First-principles data

1. NbRu2Pt [C2/m]: AM05 calculated band-gap energy 0.00 eV
2. monoclinic Ag1 Ba2 C1 [C2]: r2SCAN meta-GGA calculated band-gap energy 0.00 eV
3. SrGdYO4 [Pnma], random solid solution: HSE06 hybrid DFT calculated band-gap energy 5.18 eV
4. triclinic C14H26CuO20S2 [P-1]: HSE06 hybrid DFT calculated band-gap energy 3.49 eV
5. rhombohedral Al4 Co2 Ir1 Ni1 [R-3m]: r2SCAN meta-GGA calculated band-gap energy 0.00 eV
6. monoclinic Al2 Cu2 S3 Te1 [C2], biaxial ε∥ = +0.75%, (100) plane: DFT-LDA calculated band-gap energy 1.30 eV
7. Sr3AsSb [Pmmn], (100) surface, 4.7 Å film: HSE06 hybrid DFT calculated band-gap energy 0.50 eV
8. trigonal As3 Ga8 P4 Sb1 [P3m1]: r2SCAN meta-GGA (remark: doubtful: the gap is so narrow that the bands may be crossed or inverted) calculated band-gap energy 0.05 eV
9. tetragonal Al1 Cd2 Li1 Se4 [I-42m]: HSE06 hybrid DFT calculated band-gap energy 2.63 eV
10. monoclinic C3 Sc2 Ta4 Zn3 [C2/c]: r2SCAN meta-GGA calculated band-gap energy 0.00 eV
11. orthorhombic Na2 O1 S2 Si1 [Cmc21]: HSE06 hybrid DFT calculated band-gap energy 4.45 eV
12. monoclinic Bi1 K3 Pu2 Se6 [C2/m]: HSE06 hybrid DFT calculated band-gap energy 2.68 eV
13. rhombohedral H6 Pd1 Sr1 [R-3m]: DFT-LDA calculated band-gap energy 1.64 eV
14. tetragonal Ge2 Ir1 Si1 Sr1 [I4mm]: r2SCAN meta-GGA calculated band-gap energy 0.00 eV
15. β-BaZn2As2: HSE06 hybrid DFT calculated band-gap energy 0.33 eV; vs experiment: band gap = 0.23 eV (tetragonal ThCr2Si2-type (beta), ceramic, four-probe dc conductivity)
16. orthorhombic K2 Mn1 Te2 [Ibam]: HSE06 hybrid DFT calculated band-gap energy 3.30 eV
17. orthorhombic Br1 O4 Y3 [Cmcm]: HSE06 hybrid DFT calculated band-gap energy 5.44 eV
18. trigonal As2 Sc3 Te1 [P-3m1]: HSE12s calculated band-gap energy 0.00 eV
19. rhombohedral Al1 B2 Lu1 O6 [R-3]: HSE06 hybrid DFT calculated band-gap energy 7.78 eV
20. CoIr3 [Pmmm]: r2SCAN meta-GGA calculated band-gap energy 0.00 eV
21. tetragonal Ba1 Pb3 S4 [P4/mmm]: HSE06 hybrid DFT calculated band-gap energy 1.34 eV
22. rhombohedral Nd6 O12 Pu1 [R-3]: HSE06 hybrid DFT (remark: 4f levels left out) calculated band-gap energy 2.71 eV
23. LaGaI [P-3m1]: r2SCAN+rVV10 calculated band-gap energy 0.00 eV
24. tetragonal N6 Pu3 V2 [I4/mmm]: HSE06 hybrid DFT calculated band-gap energy 0.00 eV
25. ferroelectric LiNbO3 [R3c]: r2SCAN meta-GGA calculated band-gap energy 4.01 eV; vs experiment: optical gap = 3.8 eV (single crystal, onset of fundamental absorption, approximate)
26. triclinic C1 Ca16 Ge15 O48 [P-1]: r2SCANh calculated band-gap energy 3.59 eV
27. orthorhombic Ca1 N2 Si1 [Cmce]: HSE06 hybrid DFT calculated band-gap energy 3.42 eV; vs experiment: Ca1 N2 Si1 (Pbca): optical gap = 4.5 eV (at an unstated temperature, by diffuse reflectance)
28. rhombohedral Pb4 S1 Se2 Te1 [R3m], at 6 gigapascals: DD-r2SCANH calculated band-gap energy 0.57 eV
29. rhombohedral C3 N4 Ti5 Zr2 [R3m], under biaxial strain of +2.4% in the (0001) plane, other dimensions fixed: DFT (PBEsol) calculated band-gap energy 0.00 eV
30. trigonal SrI2·6H2O [P321]: HSE06 hybrid DFT calculated band-gap energy 4.49 eV
31. hexagonal Al3 Ga2 Mg3 Pd1(10-10) slab [P-62m], film 17.8 angstroms in thickness: HSE06 hybrid DFT calculated band-gap energy 0.00 eV
32. orthorhombic In2 O8 P1 V1 [Amm2]: evGW0 calculated band-gap energy 5.72 eV